## Li$_{2}$UV$_{2}$Se$_{6}$ (No. 12)
HSE results
computed smallest valence-to-conduction band separation at the same k-point: 1.52 eV

## Ag$_{2}$MgSiSe$_{2}$S$_{2}$ (No. 5)
r²SCAN results
magnetic moment: 0.00 μB/atom

## AuInS2 (P63/mmc), electrons
HSE06 with spin–orbit coupling results
max. power factor/τ (Seebeck magnitude ≥ 100 μV/K, T = 300 K): 2.4 ×10¹⁰ W/(m K² s)
max. power factor/τ (Seebeck magnitude ≥ 100 μV/K, T = 600 K): 21 ×10¹⁰ W/(m K² s)

## AuGeSe (Pca21)
r²SCAN results
DOS(E$_{F}$) (with SOC): 0.46 per eV per atom

## VRh$_{2}$Pd (No. 123)
r²SCAN results
number of 3d electrons per vanadium atom in filled states: 3.7
barycentre of the filled part of the V 3d band referenced to the Fermi energy: -2.38 eV
number of 4d electrons per rhodium atom in filled states: 8.2
barycentre of the filled part of the Rh 4d band referenced to the Fermi energy: -3.00 eV
number of 4d electrons per palladium atom in filled states: 9.1
barycentre of the filled part of the Pd 4d band referenced to the Fermi energy: -3.95 eV

## YbAu$_{3}$B$_{2}$ (No. 191), on the lattice of YbRh3B2
r²SCAN results
average nearest-neighbor distance: 2.280 angstrom
mean bond length between the Au site and its 4 nearest neighbours: 2.155 angstrom

## Ag$_{2}$CeN$_{2}$ (No. 164), +1.2% biaxial strain in the (0001) plane
r²SCAN results
volume: 15.2 A^3/atom

## SnAsN (P21/c)
r²SCAN+rVV10 results
DOS(E$_{F}$): 0.16 per eV per atom

## La$_{4}$BBr$_{5}$ (No. 12)
r²SCAN+rVV10 results
ω$_{p}$: 1.93 eV
RMS Fermi velocity: 3.07 ×10⁵ m/s
product of electrical resistivity ρ and carrier mean free path λ: 44.1 ×10⁻¹⁶ Ω m²
minimum unscreened plasma frequency: 0.88 eV
ħω_p (max): 2.99 eV
product of bulk resistivity and mean free path (ρ$_{0λ}$) along the optimal axis: 19.6 ×10⁻¹⁶ Ω m²

## BaCuAl (No. 129)
r²SCAN+rVV10 results
formation energy: -0.18 eV atom⁻¹

## PbTe$_{2}$ (No. 58), (001)-oriented surface, 9.5 Å film
r²SCAN results
surface EA: 3.77 eV

## 33R-SiC (No. 160), +1% biaxial strain in the (11-20) plane
r²SCAN results
volume: 10.5 A^3/atom
experiment: unstrained SiC (P3m1): volume 10.34 Å³/atom (diffraction)